Simulation summary

When CoS2 (Pa-3) is measured, the saturation moment per atom is 0.3033 μB (pyrite, single crystal, magnetometry). Within DFT (r2SCAN), cattierite (CoS2) is found to have a net magnetization of 0.33 μB/atom.
Within r²SCAN+U, Cu1 La2 O6 Rh1 in P-1, #2 is found to have a net magnetization of 0.20 μB/atom.
Within hybrid DFT (HSE06), Ge2 Rh2 U1 in I4/mmm, #139 (+2.4% strain along the [100] axis, no transverse cell relaxation) is found to have a net magnetization of 0.00 μB/atom.
Ti2AuGa in P4/mmm was studied in DFT (r2SCAN), where its net magnetization equals 0.48 μB/atom.
Within r²SCAN+U, O6 Sn1 W2 in P42/mnm, #136 is found to have a net magnetization of 0.00 μB/atom.
Co1 Na5 O2 Te1 in P4/mmm, #123 was studied in DFT (r2SCAN), where its net magnetization equals 0.00 μB/atom.
Within DFT (r2SCAN), EuTiN2 in Pmmn is found to have a net magnetization of 1.74 μB/atom.
Ca1 O5 Ru2 in Cmc21, #36 was studied in DFT (r2SCAN), where its net magnetization equals 0.00 μB/atom.
Within HSE06+D3, C6H14Cl4CoP2 in P21/c, #14 is found to have a net magnetization of 0.11 μB/atom.
Co3 Cu1 Pt3 in Cm, #8 (shear strain of +6.75% between the [001] and [010] directions) was studied in HSEsol (remark: doubtful: the run may have ended in a false, metastable or unconverged electronic or spin state), where its net magnetization equals 0.98 μB/atom.
C1 S1 Sc2 in P63/mmc, #194 was studied in hybrid DFT (HSE06), where its net magnetization equals 0.00 μB/atom.
In experiments on CoNi (alloy, Fm-3m), the saturation moment per atom is 1.235 μB (magnetic induction). L10 CoNi (starting from the P4/mmm structure) was studied in MS1, where its net magnetization equals 1.21 μB/atom.
Within DFT-LDA, monoclinic MnV2O6 is found to have a net magnetization of 0.56 μB/atom.
Cu1 In5 Sr1 in Cmcm, #63 was studied in DFT (r2SCAN), where its net magnetization equals 0.00 μB/atom.
Nb2 W3 in I4/mmm, #139 was studied in r²SCAN+rVV10, where its net magnetization equals 0.00 μB/atom.
Within LDA+U, K1 O6 Rb1 U2 in Fm-3m, #225 (ε_[111] = +1%, uniaxial) is found to have a net magnetization of 0.20 μB/atom.
Al1 Cr1 Ga2 Rh4 in P4/mmm, #123 (under 9 GPa pressure) was studied in DFT (r2SCAN), where its net magnetization equals 0.00 μB/atom.
Cu1 Ga1 Te2 in P-4m2, #115 was studied in hybrid DFT (HSE06), where its net magnetization equals 0.00 μB/atom.
Within DFT (r2SCAN), Ba1 F4 Zn1 in Cmc21, #36 is found to have a net magnetization of 0.00 μB/atom.
Hf3 Ni12 Zn1 in P4/mmm, #123 was studied in DFT (r2SCAN), where its net magnetization equals 0.07 μB/atom.
Ag8 Cu2 Mn1 in C2/m, #12 was studied in DFT (r2SCAN), where its net magnetization equals 0.40 μB/atom.
Al1 Ta1 V1 in Imma, #74 was studied in DFT (r2SCAN), where its net magnetization equals 0.00 μB/atom.
Mn1 Rh1 Ta2 in P4/mmm, #123 was studied in DFT (r2SCAN), where its net magnetization equals 0.65 μB/atom.